r²SCAN run on P2Te2O9 (Cc) finished: enthalpy of formation = -1.75 eV/atom; vs measured: formation enthalpy -2264.4 kJ/mol (298 K)
RPA@r²SCAN run on Na2SrS2 (P-3m1) finished: enthalpy of formation = -1.83 eV/atom
r²SCAN+rVV10 run on C17H18FeO (P1) finished: enthalpy of formation = -0.05 eV/atom
r²SCAN run on CrB-type YbSi (Cmcm) finished: enthalpy of formation = -0.73 eV/atom; vs measured: formation enthalpy -102.2 kJ/mol (298 K, Knudsen effusion mass spectrometry and weight loss)
r²SCAN+rVV10 run on V3CoNi2 (P4/mmm) finished: enthalpy of formation = -0.14 eV/atom
r²SCAN+rVV10 run on Ba2Rh2Sb (C2/c) finished: enthalpy of formation = -0.63 eV/atom
r²SCAN run on Sc4PtAu3 (Pmm2) finished: enthalpy of formation = -0.97 eV/atom
r²SCAN run on ordered Sr1.5Ca1.5Pd2 (Amm2) finished: enthalpy of formation = -0.52 eV/atom